First-principles data

We ran r²SCAN+rVV10 on Y2In3SnTe6 (C2/m) and found that its energy above hull is 66 meV/atom, its cohesive energy is 3.78 eV/atom, its states at Fermi level is 0.30 per eV per atom, its unenhanced Sommerfeld coefficient is 8.4 mJ/(mol K²), its density is 6.04 g/cm³ and its formation energy with spin-orbit coupling is -0.846 eV/atom. When Zn5Ca (P6/mmm) is calculated with r2SCAN meta-GGA, the isochoric heat capacity (50 K) is 54.6 J/(mol K), the isochoric heat capacity (100 K) is 107.4 J/(mol K), the isochoric heat capacity (200 K) is 136.8 J/(mol K), the isochoric heat capacity (298 K) is 143.4 J/(mol K), the isochoric heat capacity (600 K) is 148.2 J/(mol K) and the isochoric heat capacity (1000 K) is 148.8 J/(mol K). When cubic boron arsenide (BAs) (F-43m) is calculated with r2SCAN meta-GGA, the mean linear thermal expansion coefficient at 300 K is 4.067 10⁻⁶/K, the mean Grüneisen parameter at 300 K is 0.843, the heat capacity at constant pressure at 300 K is 34.16 J/(mol K) and the entropy at 298.15 K is 30.62 J/(mol K). Experimentally, it has a linear thermal expansion coefficient of 4.2 10⁻⁶/K (cubic), a Grüneisen parameter of 0.82 (cubic), a heat capacity of 34.99 J/(mol K) (298 K) and a standard entropy of 31.5 J/(mol K) (298 K). We ran r2SCAN meta-GGA on Rh6AuZn5 (Immm) and found that its energy above hull is 68 meV/atom, its cohesive energy is 3.92 eV/atom, its states at Fermi level is 0.78 per eV per atom, its unenhanced Sommerfeld coefficient is 22.1 mJ/(mol K²), its density is 11.48 g/cm³ and its formation energy with spin-orbit coupling is -0.307 eV/atom. When AlY5Ge5 (Cmcm) is calculated with r2SCAN meta-GGA, the energy above hull is 5 meV/atom, the cohesive energy is 4.87 eV/atom, the states at Fermi level is 0.45 per eV per atom, the unenhanced Sommerfeld coefficient is 11.7 mJ/(mol K²) and the density is 5.70 g/cm³. When NbSe5 (Cmcm) is calculated with r²SCAN+rVV10, the energy above hull is 61 meV/atom, the cohesive energy is 3.86 eV/atom, the states at Fermi level is 0.24 per eV per atom, the unenhanced Sommerfeld coefficient is 3.42 mJ/(mol K²) and the density is 5.42 g/cm³. When CsCl-type iron monoaluminide (FeAl) (uniaxially strained by +1% along [110]) is calculated with PBEsol+DMFT, the electronic heat capacity coefficient γ is 11.694 mJ/(mol K²). When Cd2NiCo (P4/mmm) is calculated with PBEsol+DMFT, the electronic heat capacity coefficient γ is 59.40 mJ/(mol K²). We ran r2SCAN meta-GGA on In3Au4La (R-3m) and found that its energy above hull is 63 meV/atom, its cohesive energy is 3.60 eV/atom, its states at Fermi level is 0.41 per eV per atom, its unenhanced Sommerfeld coefficient is 7.68 mJ/(mol K²), its density is 11.75 g/cm³ and its formation energy with spin-orbit coupling is -0.494 eV/atom. When amorphous indium gallium oxide (Ga/(In+Ga) = 0.26) is calculated with r²SCAN+rVV10 (remark: a learned potential made the glass), the vibrational entropy at 300 K is 2.62 k_B per atom and the zero-point energy is 62.5 meV/atom. We ran r2SCAN meta-GGA on In4Pt4Mg3 (Immm) and found that its energy above hull is 96 meV/atom, its cohesive energy is 4.02 eV/atom, its states at Fermi level is 0.36 per eV per atom, its unenhanced Sommerfeld coefficient is 9.5 mJ/(mol K²), its density is 10.5 g/cm³ and its formation energy with spin-orbit coupling is -0.590 eV/atom. When Ru4MnBa10O20 (I4/mmm) is calculated with r²SCAN+U, the isochoric heat capacity (50 K) is 161 J/(mol K), the isochoric heat capacity (100 K) is 382 J/(mol K), the isochoric heat capacity (200 K) is 644 J/(mol K), the isochoric heat capacity (298 K) is 749 J/(mol K), the isochoric heat capacity (600 K) is 840 J/(mol K) and the isochoric heat capacity (1000 K) is 861 J/(mol K). When Ti4CuInN2 (P-6m2) is calculated with PBEsol+DMFT, the electronic heat capacity coefficient γ is 14.384 mJ/(mol K²). When HfTiMn2 (Fm-3m) (double counting: fixed, bands: pbesol, kelvin: 600) is calculated with PBEsol+DMFT at 600 K with a fixed double counting, the magnetic ions' share of the states at the poorer edge of the gap by DMFT, taken as 0 if there is no gap or a wide band sets it is 0.00 % and the electronic heat capacity coefficient by DMFT is 31.2 mJ/(mol K²). When CuPt4Ni4 (I4/mmm) (+3% biaxial strain parallel to (110)) is calculated with PBEsol+DMFT, the electronic heat capacity coefficient γ is 83.907 mJ/(mol K²). We ran r²SCAN+rVV10 on SnCaSe3 (R-3) and found that its vibrational entropy (50 K) is 27.0 J/(mol K), its vibrational entropy (100 K) is 74.5 J/(mol K), its vibrational entropy (200 K) is 145.5 J/(mol K), its vibrational entropy (298 K) is 192.5 J/(mol K), its vibrational entropy (600 K) is 277.5 J/(mol K) and its vibrational entropy (1000 K) is 341.0 J/(mol K). When W3Mo3Al2 (R32) is calculated with PBEsol+DMFT (remark: doubtful: differences from other cells or methods may come from unequal k-meshes, smearings or other settings), the electronic heat capacity coefficient γ is 9.288 mJ/(mol K²). We ran PET-MAD, harmonic, on a structure that the potential relaxed and DFT didn't on Zn2GaO6N (P21/c) and found that its ratio of the lowest phonon gap's upper edge to its lower (1 if there is no gap) by a learned potential is 1.22, its zero-point energy by a learned potential is 81.2 meV per atom and its vibrational entropy at 298 K by a learned potential is 208 J/(mol K). We ran PBEsol+DMFT on PdPtTa2 (Cmmm) (+0.5% biaxial strain parallel to (001)) and found that its electronic heat capacity coefficient γ is 6.588 mJ/(mol K²). We ran r2SCAN meta-GGA on Tc2C (P63/mmc) and found that its energy above hull is 0.0 meV/atom, its cohesive energy is 6.80 eV/atom, its states at Fermi level is 0.33 per eV per atom, its unenhanced Sommerfeld coefficient is 2.34 mJ/(mol K²) and its density is 10.21 g/cm³. When AgAlTe2 (I-42d) is calculated with r²SCAN+rVV10, the volume at 300 K is 30.45 Å³/atom, the density at 300 K is 5.32 g/cm³, the static bulk modulus is 50 GPa, the bulk modulus at 0 K is 49 GPa, the bulk modulus at 300 K is 48 GPa and the heat capacity at constant pressure at 300 K is 94.8 J/(mol K). In the lab, AgAlTe2 (I-42d) shows a volume of 29.31 Å³/atom (diffraction). When Co13Fe4Y2 (R3m) is calculated with r2SCAN meta-GGA, the energy above hull is 62 meV/atom, the cohesive energy is 4.74 eV/atom, the states at Fermi level is 0.76 per eV per atom, the unenhanced Sommerfeld coefficient is 34.0 mJ/(mol K²) and the density is 7.92 g/cm³. When ScGa2RhO6 (P-3m1) is calculated with r²SCAN, harmonic, at constant volume, the harmonic heat capacity at 298 K by r2SCAN is 183 J/(mol K). When Cu4Ni5CoLa2 (Cmmm) is calculated with PBEsol+DMFT, the electronic heat capacity coefficient γ is 48.29 mJ/(mol K²).